Simulation summary

At the Quantum ESPRESSO (PBE, equivalent core) level, a surface of H2N–Si–Si(NH)–H dimers strained by +1.5% shows a N 1s shift of -0.21 eV and a Si 2p shift of the right atom of 0.39 eV.
At the DFT-PBEsol level, Th2SbTe5 (space group Amm2) shows a calculated band gap of 0.00 eV.
At the DFT-r2SCAN level, spinel CdGa2O4 shows a hole mass in the heaviest direction of 1.72 mₑ, a holes' distance to the next band at their edge of 0.31 eV, an electrons' least distance to the next band, among the states near their edge of 4.22 eV and a holes' least distance to the next band, among the states near their edge of 0.00 eV.
According to PBEsol+DMFT at 600 K with a fixed double counting, paramagnetic, LaNi3Zn2 (space group P6/mmm) has a paramagnet's gap by DMFT of 0.0 eV, a mass enhancement by DMFT of 1.2, an electronic heat capacity coefficient γ by DMFT, per formula unit of 9.2 mJ/(mol K²), a largest instantaneous local moment along one axis by DMFT of 0.97 μB and a paramagnet's largest lasting local moment along one axis by DMFT of 0.0 μB.
At the DFT-r2SCAN level, TlFeO2 (space group Ima2) shows a density of 7.55 g/cm³ and a cohesive energy of 4.46 eV/atom.
According to DFT-PBE, Cu4Mn3O8 (space group C2/m) has a formation energy of -1.14 eV per atom.
At the DFT-PBE level, Cs2PbCdF6 (space group Fm-3m) shows a density of 5.50 g/cm³, an energy above competing phases of -2 meV/atom and a cohesive energy of 3.69 eV/atom.
According to DFT-r2SCAN, NbBe (space group Cmcm) has a density of 6.36 g/cm³, an energy above competing phases of 36 meV/atom, a cohesive energy of 5.26 eV/atom and a states at Fermi level of 0.77 per eV per atom.
At the WC level, CdZnSe2 (space group P-4m2) shows a mean electron effective mass of 0.07 electron masses.
At the DFT-r2SCAN level, Li2PbBi (space group Fm-3m) shows a formation energy of -0.37 eV per atom.
At the r2SCAN+U+rVV10 level, Rb3CrCl5 (space group C2/c) shows a formation energy of -1.92 eV per atom.
At the PBE+D3(BJ) level, a sheet of As (space group Cmce) (1 layer) shows a cleavage energy of 0.63 J/m².
At the DFT-HSE06 level, TlCuS (space group P4/nmm) shows a calculated least direct gap of 1.54 eV.
According to r2SCAN+rVV10, Na5CuO2Se (space group P4/mmm) has a volume of 18.8 Å³ per atom.
According to DFT-PBEsol, cubic antiperovskite Ca3NSb has a bulk modulus of 63 GPa.
According to Boltzmann equation in PET-MAD, on a structure that the potential relaxed and DFT didn't, NaBi2InO6 (space group P3) (temperature: 300) has a share of the lattice thermal conductivity that is tunnelling between modes at 300 K by the Boltzmann equation in a learned potential of 24 %, a share of the heat-carrying phonons' scattering that is by four-phonon collisions at 300 K by the Boltzmann equation in a learned potential of 7 % and a free path beyond which half of the heat is carried at 300 K by the Boltzmann equation in a learned potential of 29.2 nm.
At the r2SCAN+rVV10 level, NaBaC8 (space group Pmmm) shows a net magnetic moment of 0.00 μB per atom.
According to PBEsol+DMFT at 600 K, paramagnetic, Na4MnFeO6 (space group C2) (double counting: following, kelvin: 600) has a gap of the paramagnet by DMFT of 0.9 eV, a paramagnet's largest lasting local moment along one axis by DMFT of 3.9 μB and a largest instantaneous local moment along one axis by DMFT of 4.03 μB.
At the DFT-PBE level, EuMg (space group Pm-3m) shows a shear modulus of 17 GPa and a Young's modulus of 41 GPa.
At the DFT-r2SCAN level, CoMn2F6 (space group P-31m) shows a net magnetic moment of 0.00 μB per atom.
At the DFT-r2SCAN level, Os4GeSi3 (space group R3) shows a net magnetic moment of 0.00 μB per atom.
According to HSE06@PBE, rock-salt CaTe (space group Fm-3m) (+1% biaxial strain in the (001) plane) has a calculated band gap of 2.37 eV. Measurements on unstrained CaTe (Fm-3m) find an optical gap of 4.1 eV.
At the DFT-r2SCAN level, Be2SiS4 (space group I-42m) (remark: without LO-TO splitting) shows a highest zone-center phonon frequency of 581 cm⁻¹.
At the r2SCAN+U level, Co2F3 (space group R-3c) shows a net magnetic moment of 0.00 μB per atom.